Computed values

formula & space group & theory & electron mobility at 300 K (mean over directions) [cm²/(V s)] & electron mobility at 300 K (in the basal plane) [cm²/(V s)] & electron mobility at 300 K (along c) [cm²/(V s)] & hole mobility at 300 K (mean over directions) [cm²/(V s)] & hole mobility at 300 K (in the basal plane) [cm²/(V s)] & hole mobility at 300 K (along c) [cm²/(V s)] & measured \\
\hline
wurtzite gallium nitride & P63mc & PBEsol on HSE06 bands + SOC & 1747 & 1797 & 1646 & 62.41 & 66.88 & 53.48 & electron mobility 900 cm²/(V s) (hexagonal, 298 K), electron mobility 1250 cm²/(V s) (wurtzite, bulk), electron mobility 1000 cm²/(V s) (wurtzite), hole mobility 30 cm²/(V s) (wurtzite, 300 K), hole mobility 31 cm²/(V s) (295 K, Hall mobility), hole mobility 10 cm²/(V s) (hexagonal, 300 K) \\